First-principles data

LaZnSbO (#129) by HSE06 => formation energy -1.9 eV per atom
Zr₂CuP₂ (#194) by PBEsol => volume 16 Å³ per atom
K₂Si₂O₅ (#41) by r2SCAN => volume 16 Å³ per atom; vs experimental value: K2Si2O5 (Cc): volume = 15.15 Å³/atom (150 K, diffraction)
Ta₂CuAl (#123) by PBEsol => elastic constant C13 132.0 GPa, elastic constant C33 246.9 GPa, elastic constant C44 120.7 GPa, Drude plasma energy (mean over directions) 4.888 eV, Drude plasma energy (in the basal plane) 5.542 eV, resistivity times mean free path, ρλ (mean over directions) 10.35 10⁻¹⁶ Ω m²
W₂MoS (#129) by r2SCAN+rVV10 => density 12.70 g/cm³, energy above competing phases 218 meV/atom, cohesive energy 6.62 eV/atom, states at Fermi level 0.50 per eV per atom
Cs₃PdAu (#62) by PBE => calculated band gap 0.2 eV
zinc-blende BN, P = 2 GPa by PBEsol => bulk modulus 393 GPa; vs experimental value: BN (zincblende, F-43m) at ambient pressure: bulk modulus = 382 GPa (angle-dispersive XRD)
Y₂B₄O₈(C₂O₄) (#2) by r2SCAN => density 2.99 g/cm³, energy above competing phases 97 meV/atom, cohesive energy 6.67 eV/atom
hexagonal VB₂, P = 10 GPa by r2SCAN => resistivity times mean free path, ρλ (in the basal plane) 7.745 10⁻¹⁶ Ω m², resistivity times mean free path, ρλ (along c) 6.075 10⁻¹⁶ Ω m²
CdTc2O7S (P3m1) by r2SCAN => volume 20 Å³ per atom
Sr₃RuO₆ (#14) by r2SCAN (remark: the magnetic order is undecided) => magnetic moment 0.2 μB per atom
Gd₂SnBr₂ (#164) by r2SCAN+rVV10 => formation energy -1.5 eV per atom
AgAlSe2 (P-4m2) by r2SCAN+rVV10 => formation energy -0.7 eV per atom
LiBa2B5O10 (P21/m) by G0W0 with the Bethe-Salpeter equation (from r2SCAN) (remark: estimated for the indirect exciton, with the direct one at 6.87 eV) => calculated optical gap by G0W0 and the Bethe-Salpeter equation 6.58 eV
Bi₂RuFeO₆ (#146), (0001) in-plane biaxial strain of +1% by PBE+U => calculated band gap 0.0 eV
YB₆ (#221) by LDA => density of states within about 0.2 eV of the Fermi level 0.121 states/eV per atom
Na₈SnO₆ (#148) by r2SCAN+rVV10 => magnetic moment 0.0 μB per atom
Au, (001)-cut slab, around 12 Å in thickness by PBE => density of states within about 0.2 eV of the Fermi level 0.291 states/eV per atom
RbAuCl₄ (#140) by r2SCAN+rVV10 => volume 30 Å³ per atom; vs experimental value: RbAuCl4 (C2/c): volume = 29.33 Å³/atom (diffraction)
Tl3PS6 (C2) by r2SCAN => density 5.02 g/cm³, cohesive energy 3.08 eV/atom
TiFeRuAl (#129) by r2SCAN => density 7.12 g/cm³, cohesive energy 5.36 eV/atom, states at Fermi level 0.69 per eV per atom
CsBa2Nb3O10 (P4/mmm) by r2SCAN => density 5.63 g/cm³, energy above competing phases -9 meV/atom, cohesive energy 6.33 eV/atom
KBP₂O₇ (#2) by HSE06 => calculated band gap 7.9 eV
Th₂Ni₂I (#194) by r2SCAN+rVV10 => formation energy -0.6 eV per atom